Calculated properties

With r²SCAN+rVV10, we obtain for tetragonal FePd(001) grown on cubic TiRu(100) a work of separation of 4.53 J/m², a minimum interfacial distance of 2.37 angstrom and a contact potential of 0.48 eV.
With WC, we obtain for In$_2$Co$_6$CN (Fm$\bar{3}$m, cubic) a magnetization M of 0.46 μ_B/atom.
With r²SCAN, we obtain for WMo2Cr (P4/mmm) a D(E$_F$) of 0.46 per eV per atom.
With r²SCAN+rVV10, we obtain for LaCa$_4$Sr$_8$Ba$_4$AsS$_{16}$ (I4/m, tetragonal) a G of 34 GPa and a Young modulus of 84 GPa.
With HSE, we obtain for tripotassium phosphate (K$_3$PO$_4$) (Pnma, orthorhombic) an ion-clamped dielectric constant of 2.27, a RI of 1.51, an optical anisotropy Δn of 0.003, a sub-bandgap reflectance of 0.041 and an electronic dipole polarizability of 9.50 Å³ per formula unit. As measured, K3PO4 (Pnma) has a refractive index of 1.5.
With r²SCAN, we obtain for IrRhCoTi (Pmmm, orthorhombic) an elastic modulus c$_{44}$ of 178 GPa, an elastic modulus c$_{55}$ of 152 GPa and an elastic modulus c$_{66}$ of 148 GPa.
With GGA-PBEsol, we obtain for CuNb$_3$ (Cmmm, orthorhombic) (lattice parameters set to Nb$_3$Pd values) an electronic DOS in a window of about ±0.2 eV centered on the Fermi energy of 0.845 states/eV per atom, a mean carrier speed at the Fermi energy of 4.195 10⁵ m/s, an unscreened plasma energy averaged over polarisation directions of 5.804 eV and an orientation-averaged ρλ product of 8.175 10⁻¹⁶ Ω m².
With r²SCAN+rVV10, we obtain for SrYCuTe3 (Pnma, No. 62) a Sr-site V$_{zz}$ of -1.91 ×10²¹ V/m², a Sr quadrupolar asymmetry parameter η$_Q$ of 0.23, a Sr NQCC (absolute value) of 14.1 MHz, a highest zero-field quadrupole resonance frequency of the Sr nuclei of 2.34 MHz, an Y-site V$_{zz}$ of 0.65 ×10²¹ V/m² and an Y quadrupolar asymmetry parameter η$_Q$ of 0.89.
Calculations on YO2 (P-1) with r²SCAN yield a mean Bader charge on yttrium atoms of 2.22 e and a mean Bader charge on oxygen atoms of -1.11 e.
With r²SCAN, we obtain for Pt$_3$Rh$_2$V$_3$ (Immm, orthorhombic) an atomic volume of 14.2 Å³/atom.
Calculations on RhKCs$_2$F$_6$ (Fm$\bar{3}$m, cubic) with r²SCAN yield a number of electrons in occupied 5p states per Cs atom of 5.9, a barycentre of the filled part of the Cs 5p band referenced to the valence band edge E$_v$ of -7.16 eV, a number of electrons in occupied 3p states per K atom of 6.0, a barycentre of the filled part of the K 3p band referenced to the valence band edge E$_v$ of -12.17 eV, a number of electrons in occupied 4d states per Rh atom of 7.1 and a barycentre of the filled part of the Rh 4d band referenced to the valence band edge E$_v$ of -1.73 eV.
With HSE06 on a learned potential's paths, we obtain for Mg migration by the vacancy mechanism in MgV2O4 (I41/a) (charge: 2, path: the easiest) an E$_m$ of 0.57 eV.
With HSE, we obtain for RbSeBr$_3$ (P1, triclinic) a computed band gap of 2.72 eV.
Calculations on Li$_{11}$O$_{55.6}$B$_{33.4}$ glass with r²SCAN+rVV10 (remark: a learned potential made the glass) yield a P-wave velocity V$_P$ of 5.81 km s⁻¹ and a S-wave velocity of 3.24 km s⁻¹.
With r²SCAN+U, we obtain for NiMgP$_2$O$_7$ (P2$_1$/c, monoclinic) a ΔE$_{hull}$ of 1 meV atom⁻¹ and a theoretical density of 3.59 g/cm^3.
With r²SCAN+rVV10, we obtain for CuYCaTe$_3$ (Cmcm, orthorhombic) a Ca-site V$_{zz}$ of -1.31 ×10²¹ V/m², a Ca quadrupolar asymmetry parameter η$_Q$ of 0.25, a Ca NQCC (absolute value) of 1.30 MHz, a highest zero-field quadrupole resonance frequency of the Ca nuclei of 0.276 MHz, an Y-site V$_{zz}$ of 0.91 ×10²¹ V/m² and an Y quadrupolar asymmetry parameter η$_Q$ of 0.89.
Calculations on Ta$_2$MgN$_4$ (P4$_1$2$_1$2, tetragonal) with r²SCAN yield a theoretical density of 8.60 g/cm^3, an E$_{compound}$ − E$_{competing}$ phases of 29 meV atom⁻¹ and an E$_{coh}$ of 6.52 eV per atom.
With HSE, we obtain for nickel tungstate (NiWO$_4$) (P2/c, monoclinic) ((010) in-plane biaxial strain of +0.75%) (remark: not the ground state) a cell length a of 4.649 angstrom, a cell parameter along the b axis of 5.636 angstrom, a unit-cell parameter c of 4.939 angstrom, a theoretical density of 7.865 g/cm^3, an average nearest-neighbor distance of 1.873 angstrom and a shortest Ni nearest-neighbour distance of 2.068 angstrom. Experimentally, NiWO4 (P2/c) has a = 4.599, b = 5.664, c = 4.91 Å (powder X-ray diffraction, on the paper's own axes).
Calculations on BaSrZn2In2 (P-3m1) with r²SCAN+SOC yield an atomic volume of 29.0 Å³/atom.
Calculations on Zr$_4$AlCa$_4$Ge$_7$O$_{28}$ (P1, triclinic) with HSE yield a computed band gap of 1.87 eV.
Calculations on Mg$_3$CaO$_4$ (Pmmm, orthorhombic) with r²SCAN yield a one-dimensional rms displacement of Ca atoms at 0 K of 0.041 angstrom, a one-dimensional rms displacement of Mg atoms at 0 K of 0.051 angstrom and a one-dimensional rms displacement of O atoms at 0 K of 0.055 angstrom.
Calculations on MnNaKO$_2$ (Cccm, orthorhombic) with HSE yield a largest magnitude of the magnetisation integrated over one Mn-centred atomic sphere of 3.93 μ_B.
Calculations on NiMgGe$_2$O$_6$ (P2$_1$/c, monoclinic) with r²SCAN+U yield a magnetization M of 0.00 μ_B/atom.
Calculations on molybdenum on the tin site (Mo$_{\mathrm{Sn}}$) in SnO$_2$ glass with HSE (remark: this method failed its lab check; a learned potential made the glass) yield a standard deviation of the (+2/+1) trap level above E$_V$ among sites of 0.30 eV.
Calculations on Co$_2$RuScC (P4/mmm, tetragonal) with HSE yield a magnetization M of 0.49 μ_B/atom.
With r²SCAN, we obtain for CrCoS$_3$ (P2$_1$/m, monoclinic) a Weiss temperature of 190 K.
Calculations on AlGaAgNaO$_4$ (I$\bar{4}$, tetragonal) with HSE yield an atomic volume of 13.0 Å³/atom.
Calculations on UTl$_2$Rb$_3$S$_6$ (C2/m, monoclinic) with r²SCAN+rVV10 yield a Tl 6s partial density of states at the Fermi level per eV per Tl atom of 0.39, a Tl 6p partial density of states at the Fermi level per eV per Tl atom of 0.009, a U 6d partial density of states at the Fermi level per eV per U atom of 0.12, a U 5f partial density of states at the Fermi level per eV per U atom of 0.83 and a S 3p partial density of states at the Fermi level per eV per S atom of 0.17.
With r²SCAN+U, we obtain for nickel orthotitanate (Ni$_2$TiO$_4$) (Fd$\bar{3}$m, cubic) a theoretical density of 5.23 g/cm^3 and an E$_{compound}$ − E$_{competing}$ phases of 3 meV atom⁻¹.
With r²SCAN, we obtain for SnMnAg$_2$S$_4$ (Pmn2$_1$, orthorhombic) (at 300 kelvin) a phonon thermal conductivity (κ$_{ph}$) of 1.0 W/(m·K), an isotopically pure lattice thermal conductivity of 1.0 W/(m·K), a κ$_L$ at 100 nm grain size of 0.73 W/(m·K), a lattice contribution to the thermal diffusivity of 0.61 mm²/s, a heat capacity at constant volume (C$_v$) of 1.63 MJ/(m³ K) and a heat-capacity-weighted anharmonic phonon linewidth as a percentage of frequency of 3.7.
With DFT-LDA, we obtain for Ag$_2$SiSn (P4/mmm, tetragonal) (lattice parameters set to Ag$_2$GaSn values) (remark: doubtful) a mean carrier speed at the Fermi energy of 10.23 10⁵ m/s.
With r²SCAN+rVV10, we obtain for HfScAlON glass (24.2 at.% Hf, 10.6 at.% Sc, 3 at.% Al, 48.5 at.% O and 13.7 at.% N) (remark: a learned potential made the glass) a mass per unit volume of 7.76 g/cm^3.